First-principles data

According to hybrid DFT (HSE06), C11H11BrO2S (Cc) has a computed band gap of 4.46 eV. According to r²SCAN0, cubic rubidium hexabromotellurate(IV) (using the r2SCAN-rVV10 relaxed structure) has a computed band gap of 3.16 eV. Measurements on it find an optical gap of 2.0 eV (300 K, diffuse reflectance). According to HSE06+D3(BJ), rhombohedral calcium thioaluminate (R3̄m, rhombohedral) has a computed band gap of 2.86 eV. Experimentally, CaAl2S4 (Fddd) has a band gap of 4.63 eV (single crystal, 300 K, optical energy gap). At the hybrid DFT (HSE06) level, trigonal AgIrAsO₆ (P3̄1c, trigonal) shows a computed band gap of 0.05 eV. At the HISS level, monoclinic Mg₂BeHg₃Se₃Te₃ (Cm, monoclinic) shows a computed band gap of 1.30 eV. At the hybrid DFT (HSE06) level, triclinic FeTi(PO₄)₂ (P1, triclinic) shows a computed band gap of 0.98 eV. According to hybrid DFT (HSE06), trigonal LaFePoO₆ (P3̄1c, trigonal) has a computed band gap of 2.73 eV. At the hybrid DFT (HSE06) level, tetragonal strontium hydride iodide (P4/nmm, tetragonal) shows a computed band gap of 4.32 eV. At the HSEsol level, TaIr7 (Fm-3m) shows a computed band gap of 0.00 eV. At the hybrid DFT (HSE06) level, monoclinic ZrGeCl₆ (C2/m, monoclinic) shows a computed band gap of 3.25 eV. At the r²SCAN+D3(BJ)-ATM level, rhombohedral rubidium tin tribromide (R3̄c, rhombohedral) shows a computed band gap of 1.11 eV. According to hybrid DFT (HSE06), orthorhombic tellurium(IV) fluoride (P2₁2₁2₁, orthorhombic) has a computed band gap of 5.88 eV. According to hybrid DFT (HSE06), tetragonal SrMnP (P4/nmm, tetragonal) has a computed band gap of 0.00 eV. At the hybrid DFT (HSE06) level, orthorhombic La₈S₁₁ (Cmcm, orthorhombic) shows a computed band gap of 0.00 eV. At the hybrid DFT (HSE06) level, triclinic FeSc₂VO₆ (P1, triclinic) shows a computed band gap of 1.84 eV. According to optB88-vdW, a thin (100)-oriented layer of Sc₃SiN (around 9 Å in thickness, indices relative to the ordered structure's axes, outermost Sc exchanged for Lu) has a computed band gap of 0.00 eV. According to DFT (r2SCAN), triclinic LaMo₃N₅ (P1, triclinic) has a computed band gap of 0.00 eV. According to hybrid DFT (HSE06), orthorhombic CuScSnS₃ (Pnma, orthorhombic) has a computed band gap of 2.38 eV. At the PBEsol+DMFT level, B2 CoFe (Pm-3m) shows a computed band gap of 0.00 eV. Measurements on CoFe (phase not stated) find a band gap of 0 eV (metallic, no gap). According to B1WC, cubic VPtGa (F4̄3m, cubic) has a computed band gap of 1.10 eV. According to DFT (r2SCAN), cubic ScNiZnIn (F4̄3m, cubic) has a computed band gap of 0.00 eV. At the optB88-vdW level, tetragonal AuIn₂AsS₂ (I4̄m2, tetragonal) shows a computed band gap of 0.00 eV. At the HSEsol level, Al31Ge16BiTe16 (P2) shows a computed band gap of 1.00 eV. According to hybrid DFT (HSE06), monoclinic Sr₅MgO₆ (C2/m, monoclinic) (+3% (100) biaxial strain) has a computed band gap of 4.69 eV.